Calculated properties

Compound & Symmetry & Method & Volume [Å³ per atom] & measured \\
\hline
TlV2O6 & C2/m & r²SCAN & 14.5 & - \\
Y2PdCu3Ga4 & P-4m2 & r²SCAN & 17.1 & - \\
FeMn3Al2 & P4/mmm & HSE & 15.1 & - \\
AuSbF6 & P-1 & r²SCAN & 16.4 & - \\
Na2B2O4(OH)4·6H2O & P-1 & r²SCAN+rVV10 & 8.2 & volume = 8.69 Å³/atom (diffraction) \\
La4IrPt & C2/m & r²SCAN & 32.0 & - \\
TlHgAuS2 & P2/c & r²SCAN+rVV10 & 25.1 & - \\
Cs2Hg3Ti2S8 & P-1 & HSE12s & 29.7 & - \\
Zr3Ru2Ir & P4/mmm & HSE & 17.3 & - \\
La3Sc2Al3O12 & Ia-3d & r²SCAN & 12.9 & - \\
γ-silicon nitride & - & GGA-PBEsol & 8.3 & Si3N4 (P63/m): volume = 10.39 Å³/atom (150 K, diffraction) \\
Ca7HgMo8O32 & I-4 & r²SCANh & 12.9 & - \\